formula & space group & case & theory & remark & result & measured \\
\hline
Cu$_3$Sn$_4$ & R$\bar{3}$m & - & r²SCAN & - & Cu 3d PDOS per atom integrated over occupied states 9.7; E$_F$-referenced center of mass of the occupied Cu 3d partial DOS -3.63 eV; Sn 5s PDOS per atom integrated over occupied states 1.6; E$_F$-referenced center of mass of the occupied Sn 5s partial DOS -7.20 eV; Sn 5p PDOS per atom integrated over occupied states 2.7; E$_F$-referenced center of mass of the occupied Sn 5p partial DOS -3.52 eV & - \\
La$_2$MnPd$_3$Ge$_4$ & P$\bar{4}$m2 & - & r²SCAN & - & elastic stiffness C11 167 GPa; elastic stiffness C12 58.6 GPa; elastic stiffness C13 90.9 GPa; elastic stiffness C33 143 GPa; elastic stiffness C44 53.2 GPa; elastic stiffness C66 32.2 GPa & - \\
Cu2ZnAlS4 & I-42m & - & HSE06 & - & calculated band gap 0.00 eV & - \\
Sc$_2$Ag$_3$ & I4/mmm & - & r²SCAN & - & volume 19.1 Å^3/atom & - \\
CaS$_3$O$_{10}$ & P2$_1$/c & electrons & r²SCAN with spin–orbit coupling & - & Seebeck coefficient α for a doping density of 1e+18/cm³ at 900 K -646 μV/K; Seebeck coefficient α for a doping density of 1e+19/cm³ at 900 K -448 μV/K; Seebeck coefficient α for a doping density of 1e+20/cm³ at 900 K -252 μV/K; Seebeck coefficient α for a doping density of 1e+21/cm³ at 900 K -74 μV/K & - \\
KNaSn$_2$I$_6$ & R3 & - & r²SCAN+rVV10 & - & ΔE$_f$ -0.91 eV per atom & - \\
CsCl-type CoSi & Pm-3m & Nb substituting for Co, 6.25% Nb & HSE06 & - & DOS within ~0.4 eV of E$_F$ 0.155 states/eV per atom; spin polarization ratio near the Fermi energy 30.82 % & - \\
Ga$_3$AsSb$_2$ & Pmm2 & neutral gallium vacancy defect (site 3 of 4), 24-atom cell & r²SCAN & - & mean outward NN displacement Δr around the defect -0.194 angstrom; maximum change in position of a host atom 0.241 angstrom & - \\
Bi$_4$O$_7$ & P$\bar{1}$ & - & r²SCAN & - & highest polar LO phonon frequency 639 cm⁻¹ & - \\
KRaCuF$_6$ & P312 & - & HSE06 & - & calculated band gap 4.28 eV & - \\
CuTe (copper monotelluride) & P$\bar{3}$m1 & - & r²SCAN & - & volume 24.1 Å^3/atom & CuTe (Pmmn): volume = 21.37 Å³/atom (diffraction) \\
AgHg$_2$AlS$_4$ & I$\bar{4}$2m & - & r²SCAN & signs depend on the cell's orientation & piezoelectric stress coefficient e$_{14}$ -0.77 C/m²; piezoelectric stress coefficient e$_{36}$ -0.36 C/m² & - \\